Simulation summary

Q: What does MS-PBEl give for cubic IrCoZnGa in F4̄3m?
A: The density of electronic states g(E) within roughly 0.2 eV on either side of the Fermi level is 0.314 states/eV per atom and the average Fermi velocity is 7.047 10⁵ m/s.

Q: What does DFT-PBEsol give for tetragonal EuRhGe₃ in I4mm?
A: The density is 8.252 g/cm³, the mean nearest-neighbour distance is 2.554 Å, the lattice parameter a is 4.362 Å, the c-axis length is 9.998 Å and the average of the 5 shortest interatomic distances from the Rh site is 2.409 Å.
In the lab, it shows a = 4.407, c = 10.068 Å (tetragonal BaNiSn3-type, powder XRD).

Task: estimate the DFT-r2SCAN result for tetragonal La₆Ag₃N₂ in I4/mmm.
Answer: R at λ = 450 nm 34 %, R at λ = 550 nm 45 %, R at λ = 633 nm 55 % and R at λ = 650 nm 57 %

Q: What does DFT-r2SCAN give for orthorhombic FrAgF₅ in Immm?
A: The volume is 18.6 Å³ per atom.

Q: What does r2SCAN+rVV10 give for Tl3CeBr7 in Cm?
A: The 6s orbital population per Tl atom (occupied states) is 1.9, the occupied Tl 6s band centre relative to the VBM is -3.42 eV, the 6p orbital population per Tl atom (occupied states) is 0.8, the 5d orbital population per Ce atom (occupied states) is 2.0, the 4f orbital population per Ce atom (occupied states) is 1.0 and the occupied Ce 4f band centre relative to the VBM is -1.03 eV.

Task: estimate the DFT-r2SCAN result for ThMgHg in P-62m.
Answer: size of the Mg NMR quadrupolar coupling C_Q 1.89 MHz and highest-frequency Mg NQR line 0.529 MHz

Q: What does DFT-r2SCAN give for monoclinic MnGeSi₂N₅ in Cm?
A: The largest local moment is 3.14 μ_B, the net magnetization is 0.00 T and the energy of the lowest non-ferromagnetic order relative to the ferromagnetic state is -91 meV per magnetic atom.

Q: What does DFT-r2SCAN give for tetragonal RbZn₄P₃ in P4/mmm?
A: The ΔE_f is -0.41 eV atom⁻¹.

Task: estimate the DFT-HSE06 result for the (111) surface of monoclinic SbSe₂ in C2/m (top layer Se, then Se and Sb, from the bulk band edges).
Answer: surface ionization potential 5.56 eV

Q: What does DFT-r2SCAN give for monoclinic Ba₂Hf₃O₈ in C2/m?
A: The per-axis rms displacement of Ba atoms from equilibrium at 298 K is 0.086 Å, the per-axis rms displacement of Hf atoms from equilibrium at 298 K is 0.071 Å and the per-axis rms displacement of O atoms from equilibrium at 298 K is 0.088 Å.

Q: What does PET-MAD-S 1.6+D3(BJ) (machine-learned potential) give for Fr2TlGaCl6 in Fm-3m (remark: without LO-TO splitting)?
A: The maximum zone-center phonon frequency (no LO-TO splitting) is 282 1/cm.

Q: What does DFT-HSE06 give for the (101) surface of orthorhombic Sr₂WO₅ in Pnma (top layer 2 O, then Sr, from the bulk band edges)?
A: The surface electron affinity χ is 1.87 eV.

Task: estimate the DFT-r2SCAN result for tetragonal YZrGa in I4/mmm.
Answer: CIE 1976 lightness 74, colour parameter a* 8, CIELAB b* (+ yellow, − blue) 10 and metric chroma C*_ab 12

Task: estimate the DFT-r2SCAN result for cubic Sc₂TiAl in Fm3̄m.
Answer: density 3.33 g/cm³, energy above the lowest-energy combination of other phases 70 meV per atom, atomisation energy per atom 4.31 eV atom⁻¹ and density of states at the Fermi level 0.58 per eV per atom

Q: What does DFT-r2SCAN give for orthorhombic CaAuInGa in Cmc2₁?
A: The K_0 is 68 GPa.

Q: What does DFT-r2SCAN give for trigonal LiPd₂Be₁₅ in P3m1?
A: The G is 133 GPa and the tensile modulus is 297 GPa.